Computed values

Within hybrid DFT (HSE06), Cs2HfSe3 (Cmcm) is found to have a computed E$_g$^dir of 2.453 eV.
Experiment gives YTaO4 (C2/c) a band gap of 5.0 eV (transmittance). Within WC, YTaO$_4$ (yttrium tantalate) (No. 141) is found to have a computed E$_g$^dir of 4.356 eV.
Within hybrid DFT (HSE06), Ba$_2$ReH$_7$ (No. 8) ((001) biaxial strain, ε$_∥$ = +1.6%, ε$_⊥$ = 0) is found to have a computed E$_g$^dir of 2.631 eV.
The (100) surface of Ac4CoCl5 (Immm) (8.0 Å film) was studied in vdW-DF2 (remark: doubtful: the gap is so narrow that the bands may be crossed or inverted), where its computed E$_g$^dir equals 0.044 eV.
K$_2$NbVS$_4$ (No. 187) was studied in r2SCAN0, where its computed E$_g$^dir equals 1.315 eV.
Ba$_3$Lu$_2$S$_6$ (No. 139) was studied in hybrid DFT (HSE06), where its computed E$_g$^dir equals 2.448 eV and its median energy of optical excitations equals 6.973 eV.
Cd$_4$SSe$_3$ (No. 6) ((001) biaxial strain, ε$_∥$ = +1.6%, ε$_⊥$ = 0) was studied in GW (G0W0 from HSE06), where its computed E$_g$^dir equals 1.629 eV.
CsSrCO$_3$F (No. 187) (-1% biaxial strain parallel to (11$\bar{2}$0)) was studied in hybrid DFT (HSE06), where its computed E$_g$^dir equals 6.048 eV, its E$_{strain}$ equals 1.221 meV/atom and its mean biaxial stress (tension positive) equals -0.890 GPa.
tetragonal scheelite BVO was studied in AM05, where its computed E$_g$^dir equals 2.087 eV.
In the lab, AgGaTe2 (I-42d) at ambient pressure shows a band gap of 1.15 eV. AgGaTe$_2$ (silver gallium telluride) (No. 122) (under an applied pressure of 2 GPa) was studied in CAM-B3LYP, where its computed E$_g$^dir equals 3.623 eV.
Within B3PW91, TiS$_2$ (titanium(IV) sulfide) (No. 137) is found to have a computed E$_g$^dir of 3.005 eV.
A (110) film of MgScGa (about 9 Å thick) was studied in hybrid DFT (HSE06), where its computed E$_g$^dir equals 0.440 eV.